HSE06 gives Al<sub>4</sub>Rh<sub>2</sub>O<sub>9</sub> [No. 165] a calculated energy band gap of 3.8 eV.

PBEsol+D3 predicts that CTe2 [Pbcn] has a calculated energy band gap of 1.2 eV.

r2SCAN predicts that Ni<sub>3</sub>Hg<sub>2</sub>Ga<sub>2</sub> [No. 139] has a calculated energy band gap of 0.0 eV.

mBEEF gives InAl3Sb2As2 [R3m] a calculated energy band gap of 0.2 eV.

r2SCAN predicts that Sc2Sn [P4/nmm] has a calculated energy band gap of 0.0 eV.

HSE06 gives Bi<sub>12</sub>ZnO<sub>20</sub> sillenite a calculated energy band gap of 0.0 eV. Experimentally, Bi12ZnO20 (I23) has a band gap of 2.69 eV.

HSE06 predicts that BeSi<sub>4</sub>O<sub>9</sub> [No. 5] has a calculated energy band gap of 7.6 eV.

HSE06 gives LiFeF<sub>6</sub> [No. 148] a calculated energy band gap of 4.0 eV.

HSE06 predicts that CuCd(SeO3)2 [P21/c] has a calculated energy band gap of 4.0 eV.

r2SCAN predicts that Mn<sub>3</sub>Pd<sub>20</sub>P<sub>6</sub> [No. 225] has a calculated energy band gap of 0.0 eV.

HSE06 gives Sr<sub>2</sub>SnPbSi [No. 6] (ε<sub>biax</sub> = +1.2% in the (010) plane) a calculated energy band gap of 0.0 eV.

HISS predicts that alpha-ZnP2 [P43212] has a calculated energy band gap of 2.5 eV. Measurements on it find a band gap of 2.1 eV (single crystal, indirect gap).

PBE0-1/3 predicts that SrNb2O6 [Pbam] has a calculated energy band gap of 5.7 eV. In experiments on SrNb2O6 (P21/c), the band gap is 4.18 eV (powder, UV-vis diffuse reflectance absorption edge).

LDA predicts that Cd4ZnHgSe5Te [Cm] has a calculated energy band gap of 0.0 eV.

HSE06 gives C<sub>16</sub>H<sub>14</sub>OS [No. 7] a calculated energy band gap of 4.3 eV.

HSE06 predicts that B1 zinc(II) oxide has a calculated energy band gap of 2.5 eV. Experimentally, ZnO (P63mc) has a band gap of 3.3 eV (298 K).

r2SCAN predicts that MnPt<sub>3</sub> [No. 123] (ε<sub>biax</sub> = +0.8% in the (001) plane) has a calculated energy band gap of 0.0 eV.

r2SCAN predicts that InSnBi [No. 216] (using the AgSnBi cell parameters) has a calculated energy band gap of 0.0 eV.

MS2 predicts that scandium sesquisulfide (Sc<sub>2</sub>S<sub>3</sub>) [No. 166] has a calculated energy band gap of 2.1 eV. Experiment gives Sc2S3 (Fddd) a band gap of 2.8 eV.

HSE06 gives Sr<sub>6</sub>SnSiNF [No. 216] a calculated energy band gap of 0.4 eV.

HSE06 gives V<sub>2</sub>SiO<sub>4</sub> [No. 62] a calculated energy band gap of 3.0 eV.

HSE06 gives LiCrV<sub>2</sub>O<sub>7</sub> [No. 5] a calculated energy band gap of 3.2 eV.

HSE06 gives SnMn2YSi [Cmcm] a calculated energy band gap of 0.0 eV.

HSE06 gives tin (Sn) [No. 191] a calculated energy band gap of 0.0 eV. When Sn (α) is measured, the band gap is 0.0 eV (0 K, direct).

HSE06 gives Rb2KWF6 [Fm-3m] a calculated energy band gap of 2.6 eV.

HSE06 predicts that Sr<sub>2</sub>MnS<sub>3</sub> [No. 62] has a calculated energy band gap of 3.0 eV.

HSE06 gives Fr<sub>2</sub>NaCrCl<sub>6</sub> [No. 225] a calculated energy band gap of 3.8 eV.

r2SCAN+U predicts that SrCrO<sub>2</sub> [No. 123] has a calculated energy band gap of 1.1 eV.

HSE06 gives SrCaMgP2 [P3m1] a calculated energy band gap of 2.3 eV.

evGW0 gives AlGeO<sub>3</sub> [No. 162] a calculated energy band gap of 6.5 eV.

vdW-DF2 predicts that TaRh<sub>2</sub>Ga(1 1 0) [No. 123] (8.1 Å thick film) has a calculated energy band gap of 0.0 eV.

HSE06 predicts that CsHP<sub>2</sub>O<sub>6</sub> [No. 2] has a calculated energy band gap of 7.2 eV.